First-principles data

InAlP2 (space group I-42d), Cd substituting for In, 1 in 8 by r2SCAN -> calculated width of the largest electronic gap close to EF 1.993 eV, calculated highest occupied to lowest unoccupied eigenvalue gap 0.000 eV [experimental value: In0.5Al0.5P (zincblende random alloy, F-43m): smallest direct gap 2.6 eV (film, low-temperature optical absorption)]
ordered AlP0.75As0.25 (space group #115) by HISS -> calculated width of the largest electronic gap close to EF 2.372 eV, calculated highest occupied to lowest unoccupied eigenvalue gap 2.372 eV
AlAgMg2Te4 (space group #121) by revM06 -> calculated width of the largest electronic gap close to EF 4.316 eV, calculated highest occupied to lowest unoccupied eigenvalue gap 4.316 eV
ordered ZrBr0.5Cl2.5 (space group #38) by TASK -> calculated width of the largest electronic gap close to EF 2.366 eV, calculated highest occupied to lowest unoccupied eigenvalue gap 0.895 eV
Ga8Se3S5 (space group P1), neutral S-on-Se antisite (site 1 of 3), 32-atom cell by mTASK -> calculated width of the largest electronic gap close to EF 2.719 eV, calculated highest occupied to lowest unoccupied eigenvalue gap 2.719 eV
Cd2OSe (space group I-42d), Cu substituting for Cd, 1 in 16 by HSE06 -> calculated width of the largest electronic gap close to EF 0.916 eV, calculated highest occupied to lowest unoccupied eigenvalue gap 0.916 eV, total spin magnetic moment of the cell 1 μ_B, largest on-site spin moment 0.574 μ_B
AlCuSeTe (space group #9), sulfur-for-tellurium substitution (S(Te)), sublattice concentration 1/10 by DD-RSH-CAM+SOC -> calculated width of the largest electronic gap close to EF 2.462 eV, calculated highest occupied to lowest unoccupied eigenvalue gap 2.462 eV
B20 RuGe (space group P213) by HISS+SOC -> calculated width of the largest electronic gap close to EF 0.754 eV, calculated highest occupied to lowest unoccupied eigenvalue gap 0.754 eV [experimental value: band gap 0.15 eV (B20 cubic, ceramic, electrical resistivity)]
zinc metasilicate (ZnSiO3) (space group #160), nitrogen-for-oxygen substitution (N(O)) (site 1 of 3), 4.76% N-doped by PBE0 -> calculated width of the largest electronic gap close to EF 3.590 eV, calculated highest occupied to lowest unoccupied eigenvalue gap 3.590 eV, total spin magnetic moment of the cell 1 μ_B, largest on-site spin moment 0.590 μ_B
Ruddlesden-Popper distrontium titanate (space group #139), lutetium-for-strontium substitution (Lu(Sr)), sublattice concentration 1/10 by PBEsol -> calculated width of the largest electronic gap close to EF 2.388 eV, calculated highest occupied to lowest unoccupied eigenvalue gap 0.000 eV [experimental value: undoped Sr2TiO4 (I4/mmm): band gap 3.5 eV (powder, UV-Vis against BaSO4)]
K2AsHF6 (space group #1), neutral vacancy on the potassium sublattice (V(K)) (6-fold site), simulation box of 30 atoms by DD-r²SCANH (remark: doubtful) -> calculated width of the largest electronic gap close to EF 6.315 eV
silicon ditelluride (SiTe2), 2D slab by HISS -> calculated width of the largest electronic gap close to EF 2.467 eV, calculated highest occupied to lowest unoccupied eigenvalue gap 2.467 eV
Ca2GeP2 (space group Cmc21), neutral P interstitial, 30-atom cell by N12 -> calculated width of the largest electronic gap close to EF 0.289 eV, calculated highest occupied to lowest unoccupied eigenvalue gap 0.000 eV
ordered SnS1.5Se0.25Te0.25 (space group #8), neutral selenium-on-sulfur antisite (Se(S)) (site 1 of 4), simulation box of 24 atoms by RS-DDH -> calculated width of the largest electronic gap close to EF 1.022 eV, calculated highest occupied to lowest unoccupied eigenvalue gap 1.022 eV
GaNaK2I4 (space group #10), selenium-for-iodine substitution (Se(I)) (next to 2 Ga, 3 K and 1 Na), 12.5% Se-doped by ωB97X (remark: doubtful) -> calculated width of the largest electronic gap close to EF 4.838 eV
Sr2AuBiO6 (space group C2/m), Pb substituting for Sr, 1 in 10 by HSE06 -> calculated width of the largest electronic gap close to EF 2.472 eV, calculated highest occupied to lowest unoccupied eigenvalue gap 2.472 eV
Sr3VSi2O8 (space group P-3m1) by HSE06 -> calculated width of the largest electronic gap close to EF 3.372 eV, calculated highest occupied to lowest unoccupied eigenvalue gap 3.372 eV, largest on-site spin moment 2.385 μ_B
Cu2AuSbS4 (space group #121), magnesium-for-gold substitution (Mg(Au)), sublattice concentration 1/4 by MS-PBEl -> calculated width of the largest electronic gap close to EF 0.819 eV, calculated highest occupied to lowest unoccupied eigenvalue gap 0.000 eV
ordered Sc0.25In0.25Al0.5N (space group #156) by HSE06 -> calculated width of the largest electronic gap close to EF 2.200 eV, calculated highest occupied to lowest unoccupied eigenvalue gap 2.200 eV
CaSO4 (space group P6422), neutral S vacancy, 54-atom cell by SCAN0 -> calculated width of the largest electronic gap close to EF 4.179 eV, calculated highest occupied to lowest unoccupied eigenvalue gap 4.179 eV, total spin magnetic moment of the cell 2 μ_B, largest on-site spin moment 0.507 μ_B
copper(I) tetracyanoborate (CuBC4N4) (space group #215) by HSE06 -> calculated width of the largest electronic gap close to EF 4.831 eV, calculated highest occupied to lowest unoccupied eigenvalue gap 4.831 eV
Al2BP3 (space group Cm) by mTASK -> calculated width of the largest electronic gap close to EF 1.938 eV, calculated highest occupied to lowest unoccupied eigenvalue gap 1.938 eV
ordered Ga0.5Al0.5Te0.5Se0.5 (space group #156) by WC -> calculated width of the largest electronic gap close to EF 0.614 eV, calculated highest occupied to lowest unoccupied eigenvalue gap 0.614 eV
CoBaSe2O8 (space group #148), sulfur-for-oxygen substitution (S(O)) (4-fold site), sublattice concentration 1/24 by r²SCANh -> calculated width of the largest electronic gap close to EF 3.317 eV, calculated highest occupied to lowest unoccupied eigenvalue gap 3.317 eV, total spin magnetic moment of the cell 9 μ_B, largest on-site spin moment 2.702 μ_B